Computed values

Crystal, Symmetry, Case, Theory, Result, observed
LaMoN3, Pna21, -, "r2SCAN, harmonic, at constant volume", r2SCAN harmonic phonon heat capacity at 298 K 95.0 J/(mol K), -
CoPtSi4, "P4/mmm, #123", -, PBEsol+DMFT, Sommerfeld coefficient γ 3.066 mJ/(mol K²), -
Ir3PdAl4, P4/mmm, -, DFT-r2SCAN, E_hull 38 meV atom⁻¹; cohesive energy per atom 5.95 eV per atom; D(EF) 0.27 per eV per atom; Sommerfeld parameter γ from the bare DOS at EF 5.20 mJ/(mol K²); density ρ 12.06 g cm⁻³; formation energy per atom including spin-orbit coupling -0.949 eV per atom, -
ScAuGe, "P6_3mc, #186", -, DFT-r2SCAN, Cv (T = 50 K) 26.1 J/(mol K); Cv (T = 100 K) 51.0 J/(mol K); Cv (T = 200 K) 67.2 J/(mol K); Cv (T = 298 K) 71.1 J/(mol K); Cv (T = 600 K) 73.8 J/(mol K); Cv (T = 1000 K) 74.4 J/(mol K), -
Cu2CdSnTe4, I-42m, -, r2SCAN+rVV10, phonon contribution to the entropy (T = 50 K) 64.8 J/(mol K); phonon contribution to the entropy (T = 100 K) 152.8 J/(mol K); phonon contribution to the entropy (T = 200 K) 272.8 J/(mol K); phonon contribution to the entropy (T = 298 K) 348.8 J/(mol K); phonon contribution to the entropy (T = 600 K) 486.4 J/(mol K); phonon contribution to the entropy (T = 1000 K) 588.0 J/(mol K), -
Ni4Al, -, "(001) film, about 7 Å thick, with Ga for the outermost Al", PBEsol+DMFT, Sommerfeld coefficient γ 37.590 mJ/(mol K²), -
MgIr2Ge, "Fm-3m, #225", -, DFT-r2SCAN, E_hull 80 meV atom⁻¹; cohesive energy per atom 5.31 eV per atom; D(EF) 0.26 per eV per atom; Sommerfeld parameter γ from the bare DOS at EF 2.44 mJ/(mol K²); density ρ 14.17 g cm⁻³; formation energy per atom including spin-orbit coupling -0.321 eV per atom, -
Hg2OCl, "C2/c, #15", -, DFT-r2SCAN, phonon contribution to the entropy (T = 50 K) 32.4 J/(mol K); phonon contribution to the entropy (T = 100 K) 70.4 J/(mol K); phonon contribution to the entropy (T = 200 K) 122.4 J/(mol K); phonon contribution to the entropy (T = 298 K) 157.6 J/(mol K); phonon contribution to the entropy (T = 600 K) 224.0 J/(mol K); phonon contribution to the entropy (T = 1000 K) 274.4 J/(mol K), -
Cs2AcF6, "P-62m, #189", -, DFT-r2SCAN, E_hull 71 meV atom⁻¹; cohesive energy per atom 4.42 eV per atom; D(EF) 1.20 per eV per atom; Sommerfeld parameter γ from the bare DOS at EF 25.56 mJ/(mol K²); density ρ 5.39 g cm⁻³; formation energy per atom including spin-orbit coupling -3.298 eV per atom, -
Fe9O10, "P-1, #2", -, r2SCAN+U, Cv (T = 50 K) 46 J/(mol K); Cv (T = 100 K) 162 J/(mol K); Cv (T = 200 K) 321 J/(mol K); Cv (T = 298 K) 391 J/(mol K); Cv (T = 600 K) 450 J/(mol K); Cv (T = 1000 K) 466 J/(mol K), -
MgRh3B, "Pm-3m, #221", -, PBEsol+DMFT, Sommerfeld coefficient γ 9.975 mJ/(mol K²), -
La2Fe4Sb5, "Cm, #8", -, DFT-r2SCAN, E_hull 97 meV atom⁻¹; cohesive energy per atom 4.04 eV per atom; D(EF) 0.45 per eV per atom; Sommerfeld parameter γ from the bare DOS at EF 11.8 mJ/(mol K²); density ρ 7.19 g cm⁻³; formation energy per atom including spin-orbit coupling -0.473 eV per atom, -
Ta3Te2Se4, "P-6m2, #187", -, r2SCAN+rVV10, E_hull 45 meV atom⁻¹; cohesive energy per atom 5.26 eV per atom; D(EF) 0.47 per eV per atom; Sommerfeld parameter γ from the bare DOS at EF 10.08 mJ/(mol K²); density ρ 8.33 g cm⁻³; formation energy per atom including spin-orbit coupling -0.727 eV per atom, -
ScRuSi, Pnma, -, DFT-r2SCAN, E_hull 32 meV atom⁻¹; cohesive energy per atom 5.93 eV per atom; D(EF) 0.81 per eV per atom; Sommerfeld parameter γ from the bare DOS at EF 5.73 mJ/(mol K²); density ρ 6.04 g cm⁻³, "Sommerfeld coefficient = 12.09 mJ/(mol K²) (from 1.8 to 6 K, from the heat capacity, on a polycrystal)"
La5Zn4Ga, P4/mmm, -, DFT-r2SCAN, E_hull 19 meV atom⁻¹; cohesive energy per atom 3.22 eV per atom; D(EF) 0.94 per eV per atom; Sommerfeld parameter γ from the bare DOS at EF 22.1 mJ/(mol K²); density ρ 6.41 g cm⁻³, -
Mg4Al3Cr4SbS16, "P2/m, #10", element: Sb, "r2SCAN, harmonic", r2SCAN first phonon gap ω_top/ω_bottom (no gap = 1) 1; zero-point energy (ZPE) calculated with r2SCAN 46.7 meV atom⁻¹; r2SCAN vibrational entropy at 298 K 672 J/(mol K); r2SCAN Sb-projected mean phonon frequency ⟨ω⟩ 123 1/cm; r²SCAN average force constant of antimony 143 N/m; RMS displacement of Sb along one axis at 0 K (r2SCAN) 0.0382 angstrom, -